{"compound": "AgAu2", "space_group": "No. 63", "method": "r2SCAN", "bulk modulus B0 [GPa]": 136}
{"compound": "CrDyO4", "space_group": "No. 98", "method": "r2SCAN+U", "bulk modulus B0 [GPa]": 143}
{"compound": "W", "space_group": "Im-3m", "method": "vdW-DF3-opt2", "bulk modulus B0 [GPa]": 318, "experiment": "bulk modulus = 308 GPa (bcc, earlier compression experiment)"}
{"compound": "Bi2O2(SO4)", "space_group": "C2/c", "method": "r2SCAN+rVV10", "bulk modulus B0 [GPa]": 110}
{"compound": "Li2MnO4Si", "space_group": "No. 7", "method": "r2SCAN+U", "bulk modulus B0 [GPa]": 88}
{"compound": "wurtzite BeTe", "method": "r2SCAN", "bulk modulus B0 [GPa]": 59, "experiment": "BeTe (zinc blende (B3), F-43m): bulk modulus = 66.8 GPa (powder, 300 K)"}
{"compound": "Na2ScSe4Y", "space_group": "No. 10", "method": "optPBE-vdW", "bulk modulus B0 [GPa]": 42}
{"compound": "CrCu2InO4", "space_group": "No. 164", "method": "r2SCAN+U", "bulk modulus B0 [GPa]": 155}
{"compound": "Al3Be7Co6", "space_group": "No. 123", "method": "r2SCAN", "bulk modulus B0 [GPa]": 184}
{"compound": "Nb3Mn2Ag", "space_group": "P4/mmm", "method": "PET-OMat-S (machine-learned potential)", "bulk modulus B0 [GPa]": 163}
{"compound": "Be4FeGe", "space_group": "F-43m", "method": "BEEF-vdW", "bulk modulus B0 [GPa]": 144}
{"compound": "AgGa2InLa", "space_group": "No. 44", "method": "PET-OMat-S (machine-learned potential)", "bulk modulus B0 [GPa]": 65}
{"compound": "AlSiY", "space_group": "No. 63", "method": "r2SCAN", "bulk modulus B0 [GPa]": 94}
{"compound": "Al4Ga2O9", "space_group": "No. 165", "method": "r2SCAN", "bulk modulus B0 [GPa]": 249}
{"compound": "As2CoNiPd2", "space_group": "No. 72", "method": "r2SCAN", "bulk modulus B0 [GPa]": 166}
{"compound": "Co39Ni40", "space_group": "I4/m", "method": "r2SCAN", "bulk modulus B0 [GPa]": 218}